[r²SCAN with the coupling to phonons] gamma-TiCu (P4/nmm): Sommerfeld coefficient γ in r2SCAN = 3.69 mJ/(mol K²) [measured: Cu0.5Ti0.5 (alloy, amorphous): Sommerfeld coefficient = 4.24 mJ/(mol K²) (melt-spun ribbon, pulse calorimetry)]
[r²SCAN with the coupling to phonons] dimolybdenum carbide (Mo2C) (P-31m, #162): Sommerfeld coefficient γ in r2SCAN = 9.14 mJ/(mol K²) [measured: Mo2C (Pbcn): Sommerfeld coefficient = 5.61 mJ/(mol K²) (at a low temperature, from the heat capacity, on a polycrystal)]
[r²SCAN with the coupling to phonons] ZrGa3 (I4/mmm, #139): Sommerfeld coefficient γ in r2SCAN = 3.18 mJ/(mol K²) [measured: ZrGa3 (tetragonal, I4/mmm): Sommerfeld coefficient = 2.5 mJ/(mol K²)]
[r²SCAN with the coupling to phonons] MoRe (P42/mmc, #131): Sommerfeld coefficient γ in r2SCAN = 10.05 mJ/(mol K²) [measured: Mo0.5Re0.5 (alloy): Sommerfeld coefficient = 4.4 mJ/(mol K²)]
[r²SCAN with the coupling to phonons] Nb2InC MAX phase (P63/mmc): Sommerfeld coefficient γ in r2SCAN = 5.67 mJ/(mol K²) [measured: Sommerfeld coefficient = 12.6 mJ/(mol K²) (polycrystal, low-temperature heat capacity)]
[r²SCAN with the coupling to phonons] magnesium diboride (MgB2) (I41/amd, #141): Sommerfeld coefficient γ in r2SCAN = 1.54 mJ/(mol K²) [measured: MgB2 (P6/mmm): Sommerfeld coefficient = 2.7 mJ/(mol K²) (normal state, from fields up to 16 T, specific heat)]
[r²SCAN with the coupling to phonons] zirconium nitride (ZrN) (P63/mmc, #194): Sommerfeld coefficient γ in r2SCAN = 0.50 mJ/(mol K²) [measured: ZrN (B1, Fm-3m): Sommerfeld coefficient = 2.66 mJ/(mol K²) (low-temperature specific heat)]
[r²SCAN with the coupling to phonons] W2B (I4/m): Sommerfeld coefficient γ in r2SCAN = 6.24 mJ/(mol K²) [measured: W2B (I4/mcm): Sommerfeld coefficient = 5.19 mJ/(mol K²)]
[r²SCAN with the coupling to phonons] rock-salt titanium nitride: Sommerfeld coefficient γ in r2SCAN = 3.36 mJ/(mol K²) [measured: Sommerfeld coefficient = 2.5 mJ/(mol K²) (low-temperature specific heat)]
[r²SCAN with the coupling to phonons] rock-salt hafnium nitride: Sommerfeld coefficient γ in r2SCAN = 2.75 mJ/(mol K²) [measured: Sommerfeld coefficient = 2.72 mJ/(mol K²) (B1, low-temperature specific heat)]
[r²SCAN with the coupling to phonons] niobium monocarbide (NbC) (P63/mmc, #194): Sommerfeld coefficient γ in r2SCAN = 2.95 mJ/(mol K²) [measured: NbC (Fm-3m): Sommerfeld coefficient = 2.6 mJ/(mol K²) (low-temperature specific heat)]